trigonal CaAl₂Ge₂ (space group P3̄m1, #164)
functional: HSE06 + SOC
Seebeck coefficient Sa of the undoped material at room temperature: -82 μV K⁻¹
Seebeck coefficient Sa of the undoped material at 600 K: -102 μV K⁻¹
Seebeck coefficient Sa of the undoped material at 900 K: -109 μV K⁻¹
intrinsic c-axis thermopower at room temperature: 35 μV K⁻¹
intrinsic c-axis thermopower at 600 K: 72 μV K⁻¹
intrinsic c-axis thermopower at 900 K: 89 μV K⁻¹

Ba4Au9In13 (space group P-6m2)
functional: r²SCAN
n(Ba 5p) per atom summed over filled states: 6.0
DOS-weighted average of E − EF over occupied Ba 5p states: -13.78 eV
n(Au 5d) per atom summed over filled states: 9.6
DOS-weighted average of E − EF over occupied Au 5d states: -4.84 eV
n(In 5s) per atom summed over filled states: 1.3
DOS-weighted average of E − EF over occupied In 5s states: -5.39 eV

rhombohedral InGa₄Al₃Sb₈ (space group R3m, #160), Pb(Ga) (site 4 of 4), 1 out of 16
functional: r²SCAN+rVV10
energy of substitution: 1.31 eV

double perovskite tricalcium tungstate
functional: HSE06
calculated band gap: 4.72 eV
measured: band gap 3.6 eV (powder, diffuse reflectance)

orthorhombic Ga₃Al₂P₃S₃ (space group Pmm2, #25)
functional: r²SCAN + SOC
r2SCAN+SOC band gap: 2.20 eV

monoclinic Ag₂CoGe₂Te₅ (space group Cm, #8)
functional: r²SCAN+rVV10
theoretical density: 6.82 g/cm3
E_hull (compound itself excluded from the hull): 26 meV/atom
cohesive energy: 3.28 eV per atom
DOS at the Fermi level: 0.27 per eV per atom

Tl2ZnSiTe4 (space group I-42m), temperature: 600, bands: hse06, carriers: holes, doping: 19
functional: AMSET without the carriers' screening of phonons (r²SCAN's bands fitted to HSE06's, with spin-orbit coupling)
hole mobility at 600 K (AMSET): 6 cm² V⁻¹ s⁻¹
AMSET-calculated p-type mobility at 600 K along the axis with the second-highest mobility: 7 cm² V⁻¹ s⁻¹
Fröhlich scattering fraction for holes in the impurity-free crystal at 600 K: 97 %
hole POP scattering rate at 600 K (undoped crystal): 370.3 per ps
AMSET-calculated mobility at 600 K for a hole concentration of 10¹⁹ cm⁻³: 6 cm² V⁻¹ s⁻¹
p-type conductivity at p = 10¹⁹ cm⁻³ and 600 K (AMSET): 10 S/cm

demicheleite-(I) (bismuth sulfide iodide) (space group Pnma, #62)
functional: optB86b-vdW
ΔEf: -0.45 eV per atom
measured: formation enthalpy -120 kJ/mol (at 298 K, by electromotive force measurements)

monoclinic Nb₂O₂F₃ (space group C2/c, #15), N(O), 1 out of 8
functional: MACE-MPA-0 (machine-learned potential)
energy of substitution: 2.48 eV

monoclinic PuB₂O₆ (space group C2, #5)
functional: r²SCAN+rVV10
saturation magnetization: 0.20 T

CoGa₀.₂₃₃Zr₀.₇₆₇ (space group Pm3̄m, #221), chemically disordered alloy
functional: r²SCAN
atomic volume: 15.4 Å^3/atom

ScNb2O6 (space group P-1)
functional: PBEsol+DMFT
maximum long-time d-shell magnetic moment in the paramagnetic phase: 0.292 Bohr magnetons
instantaneous d-shell moment (maximum over sites): 1.438 Bohr magnetons
quasiparticle mass enhancement: 1.278